Computed values

Ti2VGe2 in P4/mbm, (100) surface, 6.5 Å film | r2SCAN | mean NN distance 2.564 Å | extent of the slab's atomic coordinates along the surface normal 5.378 Å | shortest interatomic contact 2.548 Å
NaPuF4 in P4/mmm | r2SCAN | m* of holes parallel to the (001) plane 34 m_0
FeZr2S4 in Cm | r2SCAN | first moment of the normalized iron partial phonon density of states 197 cm^-1 | first moment of the normalized zirconium partial phonon density of states 158 cm^-1 | first moment of the normalized sulfur partial phonon density of states 269 cm^-1
NaCuO2 in Cmcm, (100) surface plane | r²SCAN+U+rVV10 | surface energy per unit area 0.47 J m⁻²
Ba2AgPuO6 in I4/m | r²SCAN+U | computed direct gap E_g^dir 1.34 eV | computed fundamental gap including spin–orbit effects 1.13 eV
Y2MgRhO6 in P21/c | r2SCAN | Y 4d orbital occupancy per atom 1.2 | band center ε_4d − E_VBM of occupied Y states -3.70 eV | Rh 4d orbital occupancy per atom 7.0 | band center ε_4d − E_VBM of occupied Rh states -3.32 eV | O 2p orbital occupancy per atom 5.0 | band center ε_2p − E_VBM of occupied O states -3.19 eV
YGaGe2 in P4/mmm | r2SCAN | nearest-neighbour bond length d(Ga–Ge) 3.01 Å | nearest-neighbour bond length d(Y–Ge) 3.01 Å
SrO in Pm-3m | r2SCAN | cell volume per atom 14.9 Å^3/atom [measured: SrO (Fm-3m): volume = 17.01 Å³/atom (diffraction)]